DFT results

Within HSE06+D3, trigonal Al₂SeTe (P3̄m1, trigonal) is found to have a computed energy gap of 1.48 eV.
TiSiC2 (P3m1) was studied in TPSS, where its direction-averaged hole mass mh (harmonic mean) equals 0.340 m_0.
Within PET-OMAD-S+D3(BJ) (machine-learned potential), a 2D form of In₂SSe (bilayer, 180° twist, S on top of In) is found to have a bilayer binding energy of 0.465 J m⁻².
La3BiO6 (P-3m1) was studied in HSE06, where its total magnetic moment per atom equals 0.00 Bohr magnetons per atom.
Within PBE, LiBaAuSnAs (P4/nmm) is found to have a total magnetic moment per atom of 0.00 Bohr magnetons per atom.
Within r2SCAN, rhombohedral C₂Fe₃Mn₄Zn (R3̄m, rhombohedral) is found to have a maximum atomic magnetic moment μ_max of 3.90 μ_B, a spontaneous magnetization of 0.00 T, a magnitude of the spin polarization at the Fermi level of 0.0 % and an E(lowest non-FM order) − E(FM) of -35 meV per magnetic atom.
Within MACE-MPA-0 (machine-learned potential), Cu2CdHfO4 (P-3m1) is found to have an atomic volume of 14.2 Å^3/atom.
Within r²SCAN+rVV10, cinnabar-type HgSe is found to have an effective mass of electrons of 0.49 m_0. Measurements on HgSe (zinc blende, F-43m) find an electron mass of 0.03 m_e.
Within LDA, body-centered cubic K (uniaxial strain ε = -2% along [110]) is found to have an electronic DOS in a window of about ±0.2 eV centered on the Fermi energy of 0.661 states/eV per atom, an average vF of 8.677 10⁵ m/s, an unscreened plasma energy averaged over polarisation directions of 4.701 eV, an orientationally averaged ρλ figure of merit of 19.15 10⁻¹⁶ Ω m², a strain energy Es of 0.218 meV atom⁻¹ and a uniaxial stress (tension positive) of -0.103 GPa. Measurements on unstrained K (Im-3m) find a plasma energy of 3.9 eV.
the trigonal BrCd(0001) surface (P3̄m1, trigonal) was studied in r²SCAN+rVV10, where its surface IP equals 6.31 eV.
Within r2SCAN, rhombohedral Si₂Y (R3̄m, rhombohedral) is found to have an atomic volume of 21.0 Å^3/atom. Measurements on Si2Y (P6/mmm) find a volume of 17.53 Å³/atom (diffraction).
Within HSEsol, monoclinic Cs₂Se₃Si (C2/m, monoclinic) is found to have a formation energy from the elements of -1.13 eV/atom.
tetragonal AlCo₂Ta (P4/mmm, tetragonal) was studied in SevenNet-0 (machine-learned potential), where its softest optical mode frequency at q = 0 (negative if unstable) equals 90.34 cm⁻¹.
LuZn3 (Pnma) was studied in r2SCAN, where its degree of current spin polarization (negative when minority-spin dominated) equals 0.0 %, its lowest Drude plasma frequency in any crystal direction equals 3.36 eV, its ħω_p (largest principal component) equals 4.83 eV, its ρλ figure of merit equals 16.7 10⁻¹⁶ Ω m², its best-axis resistivity scaling figure of merit ρ0 × λ equals 12.6 10⁻¹⁶ Ω m² and its worst-axis ρλ product equals 25.3 10⁻¹⁶ Ω m².
Ce3B2N4 (Immm) was studied in r2SCAN, where its crystallographic density Dx equals 7.10 g/cm3 and its N(EF) equals 0.63 per eV per atom. Measurements on it find a density of 6.86 g/cm³ (orthorhombic, single crystal, calculated from X-ray cell).
monoclinic AlGaLi₂O₄ (Pc, monoclinic) was studied in HSE06, where its computed minimum direct band gap equals 6.07 eV.
Within r²SCAN+rVV10, USbTe (P4/nmm) is found to have a crystallographic density Dx of 9.36 g/cm3, an E_hull (compound itself excluded from the hull) of -137 meV atom⁻¹, an E_coh of 4.69 eV/atom and a N(EF) of 0.63 per eV per atom.
Within PBEsol, hexagonal AuGeSc (P6₃mc, hexagonal) (at 5 GPa) is found to have a unit-cell edge length a of 4.267 Å, a lattice constant c of 6.646 Å, a crystallographic density Dx of 9.966 g/cm3, a mean nearest-neighbour distance of 2.629 Å, a minimum distance from Au to its nearest neighbors of 2.543 Å and a longest Au–neighbour distance in the first coordination sphere of 2.800 Å. Measurements on AuGeSc (P63mc) at ambient pressure find a = 4.308 Å (Guinier powder X-ray diffraction).
orthorhombic AsF₅Tl₂ (Fmm2, orthorhombic) was studied in HSE06, where its computed minimum direct band gap equals 4.62 eV.
Within HSE06, tetragonal HgLiS (I4/mmm, tetragonal) is found to have a computed minimum direct band gap of 2.91 eV.
A 2D form of tetragonal OSn (2-layer-thick film) was studied in PBE+D3(BJ), where its cleavage energy Ecl equals 0.57 J m⁻².
Within PBEsol, MgCNi3 (Pm-3m) (-3.6% biaxial strain in the (001) plane) is found to have an atomic volume of 10.2 Å^3/atom.
LiBeH3 (C2) was studied in HSE06, where its computed energy gap equals 5.70 eV.
tetragonal CrCsH₃ (I4/mcm, tetragonal) was studied in r²SCAN+rVV10, where its crystallographic density Dx equals 3.92 g/cm3, its E_hull (compound itself excluded from the hull) equals 141 meV atom⁻¹ and its E_coh equals 2.38 eV/atom.